Within r²SCAN+rVV10, BiCmBr₆ [#146] (remark: the magnetic order is undecided) is found to have a maximum local magnetic moment of 6.75 μ_B, a μ_0M of 0.29 T and a min(E_non-FM) − E_FM of 0.0 meV per magnetic atom.
Within r²SCAN+rVV10, Cs₂Au₂P₂S₆ [#12] is found to have a largest principal effective mass of holes of 6.67 m0, an energy separation to the next band at the valence band maximum of 0.37 eV, a closest approach in energy of the next band to the lowest conduction band in the vicinity of the CBM of 0.60 eV, a smallest energy separation to the next band among states near the valence band maximum of 0.16 eV and a mean effective mass m* of the heavier charge carrier of 1.62 m0.
Within r²SCAN+U, Ba₃Co₃O₈ [#11] is found to have a net magnetic moment μ of 0.00 μB per atom.
VFe [Pm-3m] was studied in r²SCAN+rVV10, where its calculated band gap equals 0.00 eV.
SbSeBr [#62] was studied in HSE06 hybrid DFT, where its net magnetic moment μ equals 0.00 μB per atom.
L21 YPd₂Sn was studied in DFT (PBEsol), where its bulk modulus K equals 125 GPa.
Heusler LiAg₂In was studied in r2SCAN meta-GGA, where its average volume per atom equals 17.7 Å3/atom. In experiments on it, the volume is 17.72 Å³/atom (diffraction).
Within r²SCAN+rVV10, Rb₂Pt₃O₈ [#51] (remark: the magnetic order is undecided) is found to have a maximum local magnetic moment of 0.22 μ_B, a μ_0M of 0.00 T and a min(E_non-FM) − E_FM of -1 meV per magnetic atom.
Within DFT (PBEsol), rock salt CsCl [#225] is found to have a calculated band gap of 4.90 eV. In experiments on CsCl (Pm-3m), the band gap is 8.3 eV.
SmSF [#129] was studied in DFT (PBE), where its formation energy equals -3.00 eV/atom.
Within r²SCAN+U, BaCo₂O₄ [#44] is found to have a maximum local magnetic moment of 2.72 μ_B, a μ_0M of 0.00 T and a min(E_non-FM) − E_FM of -233 meV per magnetic atom.
Li2O [Fm-3m] was studied in DFT-LDA, where its calculated band gap equals 4.88 eV. As measured, it has a band gap of 8.0 eV (single crystal).
KCeS₂ [#166] was studied in r2SCAN meta-GGA, where its average volume per atom equals 28.5 Å3/atom.
Within r²SCAN+U, Li₂CoCrO₄ [#10] is found to have a mass per unit volume of 4.69 g/cm3 and a signed distance to the hull of all other phases (positive above) of 11 meV/atom.
Within r²SCAN+rVV10, Zn₃CrS₄ [#23] is found to have a maximum local magnetic moment of 3.27 μ_B, a μ_0M of 0.30 T and a min(E_non-FM) − E_FM of 0.0 meV per magnetic atom.
Within the study of a defect (r²SCAN+rVV10, against HSE06's band edges), In on Sn's site in ThSnCl6 [P-6] is found to have a defect formation energy at mid-gap under the most favorable growth conditions of 0.49 eV and a classical energy barrier to non-radiative capture at the defect of 0.35 eV.
LiMnCrF₆ [#102] was studied in r2SCAN meta-GGA, where its maximum local magnetic moment equals 4.20 μ_B, its μ_0M equals 0.00 T and its min(E_non-FM) − E_FM equals -3 meV per magnetic atom. When LiMnCrF6 (phase not stated) is measured, the saturation moment per atom is 0.456 μB (4.2 K).
NbCr₂RuCN [#6] (2 + 2 superlattice) was studied in DFT (PBEsol) (remark: doubtful: a missing or small moment may come from starting with too little spin, or none), where its density of electronic states g(E) within roughly 0.4 eV on either side of the Fermi level equals 0.686 states/eV per atom.
ZnGaBO₄ [#82] was studied in HSE06 hybrid DFT, where its calculated smallest direct gap equals 5.29 eV, its mass per unit volume equals 4.72 g/cm3 and its signed distance to the hull of all other phases (positive above) equals 12 meV/atom.
body-centered tetragonal In (at 2 GPa) was studied in r2SCAN meta-GGA (remark: doubtful: it relaxed to a cell whose proportions differ from the given one's by over 8%), where its basal-plane resistivity scaling figure of merit (ρ_0λ) equals 7.553 10⁻¹⁶ Ω m² and its c-axis resistivity scaling figure of merit (ρ_0λ) equals 6.438 10⁻¹⁶ Ω m².
Within DFT (PBE), EuPdIn [#62] is found to have an average volume per atom of 24.1 Å3/atom. Measurements on EuPdIn (Pnma) find a volume of 23.71 Å³/atom (diffraction).
TiAg₂Al [#99] was studied in PET-OMAD-S (machine-learned potential), where its G_VRH equals 43.31 GPa, its aggregate Young's modulus Y (VRH) equals 115.1 GPa, its C11 equals 173.3 GPa, its C12 equals 63.31 GPa, its C13 equals 97.95 GPa and its C33 equals 142.5 GPa.
MgPt₃O₆ [#65] was studied in r²SCAN+rVV10, where its formation energy equals -1.17 eV/atom.
MoP [P-6m2] (+0.8% uniaxial strain along [11-20]) was studied in PET-MAD-S 1.6 (machine-learned potential), where its strain energy equals 0.824 meV/atom and its stress along the uniaxial loading direction (positive for tension) equals 2.314 GPa.